Computed values

rhombohedral W₂Y₂O₇ (space group R3m, no. 160) was studied in Boltzmann equation in r2SCAN (remark: without scattering by electrons or spins), where its lattice thermal conductivity anisotropy ratio κ_max/κ_min at 300 K (BTE, r2SCAN) equals 1.37, its worst-direction phonon thermal conductivity kph at 300 K (Boltzmann transport, r2SCAN) equals 1.11 W/(m K), its isotropic average of the lattice thermal conductivity tensor at 300 K (Boltzmann transport, r2SCAN meta-GGA) equals 1.39 W/(m K) and its mean phonon thermal conductivity κph at 300 K and 20 nm grain size calculated with the r2SCAN functional equals 1.03 W/(m K).
Within Boltzmann equation in r2SCAN, rutile germanium(IV) oxide (space group P4₂/mnm, no. 136) is found to have a lattice thermal conductivity anisotropy ratio κ_max/κ_min at 300 K (BTE, r2SCAN) of 1.60, a worst-direction phonon thermal conductivity kph at 300 K (Boltzmann transport, r2SCAN) of 39.02 W/(m K), a mean phonon Γ/ω (r2SCAN, 300 K) of 0.9 % and an isotropic average of the lattice thermal conductivity tensor at 300 K (Boltzmann transport, r2SCAN meta-GGA) of 46.78 W/(m K). Measurements on GeO2 (P42/mnm) find a thermal conductivity of 52.9 W/(m K) (film, 1100 nm, along c, 300 K, time-domain thermoreflectance).